Computed values

* As1 Ge1 Rh2 Sr1 (I4mm): r2SCAN Bader volume averaged over Sr sites 18.0 Å3, Bader volume averaged over Rh sites 19.1 Å3, Bader volume averaged over Ge sites 18.7 Å3, Bader volume averaged over As sites 21.0 Å3
* F3 O1 V1 (P2₁/c): r2SCAN+rVV10 average frequency weighted by the V partial VDOS 385 cm-1, average frequency weighted by the O partial VDOS 487 cm-1, average frequency weighted by the F partial VDOS 333 cm-1
* galenobismutite (PbBi₂S₄): r2SCAN, Reuss's bound, as under hydrostatic pressure bulk modulus B 30 GPa [observed: bulk modulus 43.9 GPa (galenobismutite, single crystal, single-crystal X-ray diffraction)]
* C1 Ga1 Hf1 Nb1 (P-3m1): r2SCAN magnitude of CQ(Nb) 3.23 MHz, frequency of the uppermost Nb NQR line 0.539 MHz, electric field gradient (EFG) Vzz at gallium nuclei -15.2 ×10²¹ V/m², gallium electric field gradient (EFG) asymmetry parameter 0.00, magnitude of CQ(Ga) 63.0 MHz, frequency of the uppermost Ga NQR line 31.5 MHz
* BaMgAl3 (I-4m2), +2% uniaxial strain along [100], other dimensions held: HSE06 calculated VBM–CBM gap 0.00 eV
* Ba2Pd4AgBi3 (P-4m2): r2SCAN+rVV10 Ba 5p orbital occupancy per atom 6.0, Ba 5p-band center vs. EF (occupied states) -13.57 eV, Pd 4d orbital occupancy per atom 9.5, Pd 4d-band center vs. EF (occupied states) -2.80 eV, Ag 4d orbital occupancy per atom 9.9, Ag 4d-band center vs. EF (occupied states) -4.52 eV
* Er2 N4 Sm1 Tb1 (P2/m): r2SCAN (remark: 4f levels left out) distance to the convex hull 16 meV per atom, ρ_calc 9.84 g/cm^3
* B4 Mg1 (Pnma), +2.4% isotropic strain within the (100) plane: GLLB-SC calculated minimum vertical band gap 1.132 eV
* Hf1 Rh1 Sc1 (P4/nmm): r2SCAN L* value 77, CIE 1976 a* coordinate 0.00, CIELAB b* (+ yellow, − blue) 6, CIELAB chroma 6
* (131) Cu1 Pr2 Rh2 surface (Cmce): PBEsol γ_surf 1.27 J/m^2
* Al2 Co2 Ga2 Mn1 (F222): LDA (VWN) (remark: doubtful: it includes the strain energy of another functional's geometry) relative energy vs. P4mm ordering -2.545 meV per atom
* YWF6 (Fm-3m): HSE06 (remark: doubtful: the result may have an error that comes from the set-up or the analysis) lowest optical-branch frequency at the BZ center (negative for an imaginary mode) -1477 cm-1
* bcc Nb: r2SCAN total e–ph coupling constant 1.60, superconducting transition temperature 17 K, anisotropic superconducting transition temperature 17 K, critical temperature Tc estimated with McMillan's equation 14 K, Tc^AD 16 K, superconducting energy gap 3.2 meV [observed: electron–phonon coupling constant 1.22 (inversion of superconducting tunnelling spectra), superconducting temperature 9.2 K (bcc)]
* In1 Li7 S16 Si4 Zn4 (P2): HSE06 calculated VBM–CBM gap 0.97 eV
* Ba2PuHfO6 (R-3): r2SCAN+U calculated smallest direct gap 2.00 eV, calculated band gap with SOC 1.86 eV
* P-62m CaAgP(10-10) on Fm-3m Ar(111): r2SCAN+rVV10 work of separation 0.167 J/m^2, shortest interfacial contact distance 3.21 Å, interface dipole potential 0.520 eV
* jeppeite (K₂Ti₆O₁₃): BLYP formation enthalpy -3.07 eV/atom
* Hf1 Mn2 Si2 (I4/mmm): PBEsol current-weighted electron mean free path at 300 K 10 nm, current spin polarization (majority spin positive) 37 %
* Mo1 O3 (P4/nmm): r2SCAN G-modulus 72.9 GPa, modulus of elasticity in tension 178 GPa, Poisson's coefficient ν 0.22, ρ_calc 4.20 g/cm^3, bulk modulus B 79.4 GPa, universal elastic anisotropy (AU) 4.1 [observed: Mo1 O3 (orthorhombic, Pnma): density 4.69 g/cm³]
* HfSe2 (P-3m1), interstitial N: a hydrogen-like model (on r2SCAN+rVV10's band mass) (remark: a hydrogen-like estimate) acceptor level position above Ev 0.01 eV, ionization energy of the deepest defect level, measured from the nearer band edge 0.01 eV
* Al3 Ge2 Mg3 Zn1 (P-62m): PET-MAD-S 1.6 (machine-learned potential) formation enthalpy -0.12 eV/atom
* Im-3m V(110) on Pnma LaYO3(100): r2SCAN+rVV10 with HSE06 band edges (remark: this method failed a lab check: a barrier's change between two metals on one substrate) electron injection barrier 1.81 eV, hole injection barrier 4.54 eV
* Ni1 Os2 W1 (P4/mmm): r2SCAN density of states within about 0.2 eV of the Fermi energy 0.421 states/eV per atom, ⟨vF⟩ 6.111 10⁵ m/s, arithmetic mean of the Voigt and Reuss shear moduli 183.3 GPa, Young's modulus E in the Hill approximation 466.1 GPa, elastic stiffness constant C11 541.5 GPa, elastic stiffness constant C12 200.9 GPa
* Au1 Cd2 Cu1 S4 (Cmmm): r2SCANh formation enthalpy -0.42 eV/atom
* Al1 Ir1 Mn1 Ti1 (I-4m2): r2SCAN magnetization M 0.00 μ_B/atom
* (111) La3 O6 Y1 surface (Ia-3), outermost layer 3 O, subsurface 3 O and 3 O, from the bulk band edges: HSE06 conduction band minimum below the vacuum level 1.41 eV
* B3 H8 Na1 (Pmn2₁): r2SCAN+rVV10 stiffness coefficient c44 10.8 GPa, stiffness coefficient c55 11.7 GPa, stiffness coefficient c66 11.5 GPa
* In4 Y3 Zn2 (C2/m): r2SCAN Re εr at 633 nm wavelength 4.1, imaginary part of the relative permittivity at 633 nm 18
* CuMgMn3O8 (C2/m): HSE06 calculated VBM–CBM gap 2.54 eV
* P4O3S6 (P21/m): r2SCAN+rVV10 effective mass of holes in the b direction 1.9 m₀, effective hole mass along a direction tilted 6° from the normal to the b–c plane 3.7 m₀, mh* (6° from c) 5.0 m₀
* (01-120) Mg4 Se5 Zn1 surface (R3m), outermost layer Mg4 Se5 Zn1, subsurface Mg4 Se5 Zn1: r2SCAN+rVV10 average surface formation energy 0.61 J/m^2, average isotropic surface stress (positive = tensile) 0.2 N/m
* Zr4NiBi2 (I4/mcm): PBEsol mean atomic volume 22.3 Å^3/atom